DFT results

1. tetragonal Sn2Cu2Ce in P4/nmm: DFT-r2SCAN states at the Fermi level per eV per atom of its element (Ce 5d) 0.53, states at the Fermi level per eV per atom of its element (Ce 4f) 0.62, states at the Fermi level per eV per atom of its element (Cu 3d) 0.11, states at the Fermi level per eV per atom of its element (Sn 5s) 0.048, states at the Fermi level per eV per atom of its element (Sn 5p) 0.35
2. monoclinic cadmium metagermanate (CdGeO3) in C2/c, (130) slab: DFT-r2SCAN surface energy 0.8 J/m2
3. tetragonal Tl2SeCl4Br2 in I4/mmm: DFT-r2SCAN volume 29 Å³/atom
4. tetragonal InRh2La2 in P4/mbm: DFT-r2SCAN plasma energy 2.8 eV, root mean square Fermi speed 0.35 ×10⁶ m/s, coupling weighted logarithmic mean phonon energy 7.7 meV, coupling weighted root mean square phonon energy 8.9 meV, lambda times mean square phonon energy 76 meV², phonon energy below which half of lambda lies 7.5 meV
5. monoclinic silver indium tungstate (AgInW2O8) in P2/c, thulium atom occupying a silver lattice site: r²SCAN with HSE06 band edges (remark: further charges may be stable; 4f levels left out) transition level above valence band (+2/+1) 2.51 eV, transition level below conduction band (+2/+1) 1.01 eV
6. C18H14Te in C2/c: r²SCAN+rVV10 electrons per atom (filled shells, C 2p) 3.1, band centre from the valence band top (filled shells, C 2p) -5.59 eV, electrons per atom (filled shells, H 1s) 0.7, band centre from the valence band top (filled shells, H 1s) -6.06 eV, electrons per atom (filled shells, Te 5s) 1.7, band centre from the valence band top (filled shells, Te 5s) -10.66 eV
7. tetragonal InBa5I4 in I4/m: r²SCAN+rVV10 formation energy -1.4 eV/atom
8. monoclinic wolframite-type copper(II) tungstate in P2/c: DFT-PBEsol (remark: not the ground state) theoretical band gap 0.0 eV [lab value: CuWO4 (phase not stated): band gap = 2.3 eV (approximate, n-type)]
9. orthorhombic Cu2Ca in Imma: DFT-r2SCAN quadrupole coupling size (Cu) 13.3 MHz, highest NQR line (Cu) 6.87 MHz
10. tetragonal ordered PbS0.5Te0.5 in P4/mmm: DFT-r2SCAN formation energy -0.5 eV/atom
11. monoclinic Ga3SiCN3 in Pm: DFT-r2SCAN largest shear thickness coupling k2 1.5 %, largest clamped film e31f 0.48 C/m², largest harvesting figure 2.6 GPa
12. orthorhombic Y3Ba2Si2O8F5 in Pba2: DFT-r2SCAN isochoric specific heat at 298 K 0.470 J/(g K)
13. YAu2In2 in Pmmn: DFT-r2SCAN theoretical band gap 0.0 eV
14. monoclinic Cd6S5Se in Cm: PET-OMat-S (machine-learned potential) formation energy -0.6 eV/atom
15. monoclinic BiBaBS4 in C2/m, boron vacancy: r²SCAN with HSE06 band edges transition level above valence band (+3/+2) 1.03 eV, transition level below conduction band (+3/+2) 1.75 eV, transition level above valence band (+2/+1) 1.04 eV, transition level below conduction band (+2/+1) 1.75 eV, transition level above valence band (+1/-1) 1.65 eV, transition level below conduction band (+1/-1) 1.14 eV
16. MnNi6Zn2 in Fmmm: DFT-r2SCAN volume 11 Å³/atom
17. orthorhombic Zn5Ir3 in Cmmm: DFT-r2SCAN states at the Fermi level 0.35 per eV per atom
18. monoclinic W5TaTi4N10 in Cm, (20-3) slab: DFT-r2SCAN surface energy 2.9 J/m2
19. Ga4S3Se2Te in Cm, on the lattice of In4S3Se2Te: HSE06+D3(BJ) theoretical smallest direct gap 0.891 eV
20. tetragonal Sc2Gd2BaO7 in P42/mnm: DFT-r2SCAN electron mass (in the ab plane) 0.71 m_e, electron mass (along c) 28 m_e
21. orthorhombic potassium metavanadate (KVO3) in Pbcm: r²SCAN+rVV10 volume 15 Å³/atom [lab value: volume = 15.87 Å³/atom (diffraction)]
22. amorphous Al57La34Lu9 oxynitride with 17% N: DFT-r2SCAN (remark: a learned potential made the glass) static dielectric constant 16.169
23. orthorhombic nickel trialuminide (NiAl3) in Pmmm, -2.4% biaxial strain in (010), no Poisson relaxation: DFT-HSE06 theoretical band gap 0.0 eV [lab value: unstrained NiAl3 (Pnma): band gap = 0 eV (metallic, no gap)]
24. La3Ga2Al4 in C2/m: DFT-r2SCAN colour CIELAB (L*) 74, colour CIELAB (a*) 1, colour CIELAB (b*) -3, colour CIELAB (C*) 3
25. tetragonal Ag4CuPd5 in P4/mmm: DFT-r2SCAN volume 15 Å³/atom
26. cubic RhWTaTi in F-43m: DFT-r2SCAN electrons per atom (filled shells, Rh 4d) 8.1, band centre from the Fermi level (filled shells, Rh 4d) -3.64 eV
27. Zr3RhGa5 in P-62m: DFT-r2SCAN interband ε2 (0.5 eV) 21, interband ε2 (0.75 eV) 24, interband ε2 (1 eV) 22, interband ε2 (1.25 eV) 19, interband ε2 (1.5 eV) 21, interband ε2 (2 eV) 24
28. monoclinic zirconium trisulfide (ZrS3) in P21/m: r²SCAN+rVV10 energy above hull 0.0 meV/atom, cohesive energy 5.24 eV/atom, density 3.72 g/cm³ [lab value: density = 3.66 g/cm³ (monoclinic, 298 K)]
29. trigonal RuCoCaO6 in P312: r²SCAN+U field gradient Vzz (O) -4.05 ×10²¹ V/m², field gradient's asymmetry (O) 0.68, quadrupole coupling size (O) 2.51 MHz, highest NQR line (O) 0.699 MHz
30. monoclinic PuTh2Ca3N6 in C2/m: r²SCAN shifted to the HSE06 gap refractive index at 589 nm (nearly perpendicular to the ab plane) 2.74, refractive index at 589 nm (at 3° from b) 3.08, refractive index at 589 nm (at 10° from a) 3.41
31. hexagonal H4NiNBr3 in P63: DFT-HSE06 theoretical band gap 3.4 eV
32. C30H22Cl4CuN8O4 in P-1: r²SCAN+rVV10 energy above hull 329 meV/atom, cohesive energy 5.05 eV/atom, density 1.76 g/cm³